Within r2SCAN+rVV10 with HSE06 band edges, P2/c MgWO4(010) on Fm-3m Li2S(111) is found to have a valence band discontinuity ΔE_v (positive if higher in the film) of -2.93 eV and a conduction band discontinuity ΔE_c (positive if higher in the film) of -2.44 eV.

PdCoO2(01-12) grown on NdPO4(010) was studied in r2SCAN+rVV10, where its shortest film–substrate distance equals 1.95 Å and its interface dipole equals 0.00 eV.

InAu2O4 in I41/a, No. 88 (on the lattice of Cu2InO4) was studied in SevenNet-0 (machine-learned potential), where its wavenumber of the lowest-lying optical phonon at the Brillouin zone centre (negative if imaginary) equals 64.76 cm⁻¹.

ZrHf2Se4S2 in Cm, No. 8 was studied in r2SCAN, where its ΔH_f equals -1.57 eV atom⁻¹.

In3ZnLa2 in Cm, No. 8 was studied in r2SCAN, where its saturation magnetization equals 0.076 T and its degree of spin polarisation at the Fermi energy equals 22 %.

NdKTe2 in R-3m, No. 166 was studied in HSE06, where its intrinsic Seebeck coefficient at 900 K with DOS scattering equals -57 μV/K.

Within r2SCAN, Sc2Pt2GaAl3 in Cm is found to have a Sc 3d partial density of states at the Fermi level per eV per Sc atom of 0.66, a Pt 5d partial density of states at the Fermi level per eV per Pt atom of 0.14, a Ga 4s partial density of states at the Fermi level per eV per Ga atom of 0.019, a Ga 4p partial density of states at the Fermi level per eV per Ga atom of 0.24 and an Al 3p partial density of states at the Fermi level per eV per Al atom of 0.24.

Experiment gives SnO (P4/nmm) a volume of 17.46 Å³/atom (diffraction). SnO in P213, No. 198 was studied in PBEsol, where its atomic volume equals 17.6 Å³/atom.

Li5Si2B12 in P-1, No. 2 was studied in HSE06, where its theoretical band-gap energy equals 0.00 eV.

Mn3C in Pnma, No. 62 was studied in r2SCAN, where its Mn 3d partial density of states at the Fermi level per eV per Mn atom equals 0.58 and its C 2p partial density of states at the Fermi level per eV per C atom equals 0.14.

MgCaSrAsP in Cmc21, No. 36 was studied in r2SCAN and r2SCAN+rVV10 (remark: signs depend on the cell's orientation), where its linear electrooptic coefficient r33 (ionic term) equals 1.05 pm/V, its linear electrooptic coefficient r23 (ionic term) equals -0.97 pm/V, its linear electrooptic coefficient r42 (ionic term) equals -0.60 pm/V, its linear electrooptic coefficient r13 (ionic term) equals -0.89 pm/V and its linear electrooptic coefficient r51 (ionic term) equals 0.01 pm/V.

Within r2SCAN+rVV10 with HSE06 band edges, Br on S's site in NbS3 in P21/c (site 4e at 0.13 0.07 0.92, in the growth that favours it most) is found to have an energy of defect formation with the Fermi level at the gap centre of 1.62 eV.

BeCdSe2 in Pmc21, No. 26 was studied in r2SCAN, where its C11 equals 93.5 GPa, its C12 equals 42.8 GPa, its C13 equals 32.4 GPa, its C22 equals 110 GPa, its C23 equals 44.4 GPa and its C33 equals 124 GPa.

Within r2SCAN shifted to the HSE06 gap, Tl2SrP2O6 in C2/m is found to have a n at 589 nm along the indicatrix axis 8° from the crystallographic c axis of 1.94, an index of refraction along b at a wavelength of 589 nm of 1.95 and a refractive index at 589 nm for light polarized almost perpendicular to the bc plane of 1.97.

A (100) film of CaCuAl (about 14 Å thick (on the ordered crystal's own axes), with Pt for the outermost Cu) was studied in PBEsol, where its workfunction equals 4.05 eV.

NiPt2Co3 in P3m1, No. 156 was studied in PBEsol+DMFT, where its max. long-lived d moment (PM state) equals 1.507 μ_B, its max. d-shell μ_inst equals 1.867 μ_B and its effective mass enhancement equals 2.942.

Within r2SCAN, TbCl2F in C2/c, No. 15 is found to have a phonon free energy F_ph(50 K) of 34 meV per atom, a phonon free energy F_ph(100 K) of 31 meV per atom, a phonon free energy F_ph(200 K) of 13 meV per atom, a phonon free energy F_ph(298 K) of -16 meV per atom, a phonon free energy F_ph(600 K) of -145 meV per atom and a phonon free energy F_ph(1000 K) of -376 meV per atom.

Ho2SiO4S in Pbcm, No. 57 was studied in HSE06 (remark: 4f levels left out), where its theoretical band-gap energy equals 3.76 eV.

A Li atom occupying a B lattice site (LiB) in h-BN was studied in HSE06, where its ZPL of the conduction-band-to-defect transition (initial charge state 0) equals 2.99 eV, its Franck–Condon relaxation energy on electron trapping by the 0 charge state equals 0.57 eV, its average vibrational quantum for electron capture by a centre of charge 0 equals 114 meV, its lower-bound estimate of the Huang–Rhys parameter S for electron trapping in charge state 0 equals 5.0, its classical barrier for nonradiative electron capture in the 0 charge state equals 2.54 eV and its free-to-bound emission peak (radiative electron capture, initial q = 0) equals 2.41 eV.

TlH5P2O8 in C2/c, No. 15 was studied in r2SCAN shifted to the HSE06 gap + spin-orbit coupling, where its refractive index in the long-wavelength limit equals 1.62, its high-frequency dielectric constant ε_∞ equals 2.62, its optical constant n at 589 nm equals 1.64, its long-wavelength refractive-index anisotropy equals 0.046, its Δn at 589 nm equals 0.047 and its reciprocal dispersive power equals 51.

A S vacancy (VS) in ZnCa2BaS4 in Cmcm, No. 63 (site 4a at 0 0 0, in the growth that favours it most) was studied in r2SCAN with HSE06 band edges (remark: further charges may be stable; The perfect crystal gains by a distortion that a defect or a carrier set off in another calculation, so it is probably unstable at 0 K, and these numbers are for the undistorted form), where its energy of defect formation with the Fermi level at the gap centre equals 0.98 eV.

Within PBEsol, NbCo3S4 in P-43m (remark: not the ground state; doubtful: the run may have ended in a false, metastable or unconverged electronic or spin state) is found to have a wavenumber of the lowest-lying optical phonon at the Brillouin zone centre (negative if imaginary) of 106.3 cm⁻¹.

P-type carriers in CsOH in Pnma, No. 62 was studied in r2SCAN + spin-orbit coupling, where its S (600 K, doping 1e+18 cm⁻³) equals 880 μV/K, its S (600 K, doping 1e+19 cm⁻³) equals 681 μV/K, its S (600 K, doping 1e+20 cm⁻³) equals 483 μV/K and its S (600 K, doping 1e+21 cm⁻³) equals 285 μV/K.

Nb3TaAsP3 in Cm, No. 8 (at 5 GPa) was studied in LDA, where its theoretical band-gap energy equals 0.00 eV.